First-principles data

Formula	Symmetry	System	Functional	Remark	Result	expt.
lead(IV) oxide	Pnnm, no. 58	(100) surface plane, 12.5 Å thick film	HSEsol+SOC	-	CBM depth below vacuum 7.7 eV	-
Ca2Ag	Pnma	(110) surface, 5.3 Å film	HSE06 hybrid DFT	doubtful: it includes the strain energy of another functional's geometry	surface formation energy 0.5 J/m^2	-
Cu₃RhSr₄	Pmm2, no. 25	-	r2SCAN meta-GGA	metallic, and in good metals electrons carry most of the heat	B/G ratio 1.93; vl 3.33 km s⁻¹; shear sound velocity 1.84 km s⁻¹; average sound speed v_avg 2.05 km s⁻¹; Debye temperature TD 202 K; κph,min 0.43 W/m·K	-
perovskite manganese(II) titanate	-	-	r²SCAN+U	has imaginary modes	lowest phonon frequency ω_min (imaginary shown as negative) -72 1/cm; frequency of the highest phonon mode 775 1/cm	-
InGa4As2Sb3	R3m	-	r2SCAN meta-GGA	-	min. optical phonon freq. at Γ (imag. as negative) 34.26 1/cm	-
Al₄Ca₃Pd₄	Immm, no. 71	-	r2SCAN meta-GGA	-	σ_abs/V for a small spherical nanoparticle in water at λ = 400–700 nm 26 μm²/μm³; σ_abs/V for a small spherical nanoparticle in water at λ = 700–1350 nm 5.2 μm²/μm³	-
Br₆CaLiMgNa	R3, no. 146	-	HSE06 hybrid DFT	-	atomic volume 28 Å³ per atom	-
hexagonal GOS	-	-	HSE06 hybrid DFT	-	enthalpy of formation -3.3 eV atom⁻¹	formation enthalpy -1744 kJ/mol (powder, average of compiled experimental values)